Calculated properties

We ran r²SCAN on NbV2As3 [P-6m2] and found that its calculated band-gap energy is 0.00 eV.
We ran r2SCAN+U on CsCaNpCl₆ [P3̄1c, no. 163] and found that its calculated band-gap energy is 2.91 eV.
We ran HSE on MnZrO₃ [R3c, no. 161] (+1.5% biaxial strain in the (0001) plane) and found that its calculated band-gap energy is 4.45 eV.
When Ga₂AlN₂P [Imm2, no. 44] (+1% biaxial strain in the (010) plane, other dimensions held) is calculated with B1WC, the calculated band-gap energy is 1.10 eV.
When SrB2S4 [Cc] is calculated with HSE, the calculated band-gap energy is 3.66 eV.
When CaY₃ZnGaSe₈ [Pmn2₁, no. 31] is calculated with r2SCAN+rVV10, the calculated band-gap energy is 2.28 eV.
In the lab, Al3Ga2N5 (alloy, P63mc) shows a band gap of 5.0 eV (film, 10 K, band-edge photoluminescence peak). We ran optPBE-vdW on Al₃Ga₂N₅ [I4̄m2, no. 119] and found that its calculated band-gap energy is 2.79 eV.
We ran r²SCAN on Co₂PdAl₄ [I4/mmm, no. 139] and found that its calculated band-gap energy is 0.00 eV.
When TaW₃S₄Se₄ [Imm2, no. 44] (-2.4% biaxial strain in the (010) plane) is calculated with HSE06+D3(BJ), the calculated band-gap energy is 0.00 eV.
We ran r²SCAN on La2MgPdO6 [R-3] and found that its calculated band-gap energy is 2.17 eV.
When KNiCl3 [Pm-3m] is calculated with DFT-LDA (remark: not the ground state; doubtful), the calculated band-gap energy is 0.00 eV.
When BiGaGeO₅ [C2/c, no. 15] is calculated with HSE, the calculated band-gap energy is 3.82 eV.
We ran HSE on TaNb2Mo8 [C2/m] (+1% biaxial strain in the (001) plane) and found that its calculated band-gap energy is 0.00 eV.
We ran DD-RSH-CAM with spin-orbit coupling on Li₃MoO₄ [P1̄, no. 2] and found that its calculated band-gap energy is 2.85 eV.
When Ca₃Cu₃(PO₄)₄ [P2₁/c, no. 14] is calculated with HSE, the calculated band-gap energy is 3.88 eV.
When HfV2O6 [Cm] is calculated with r2SCAN+U, the calculated band-gap energy is 1.22 eV.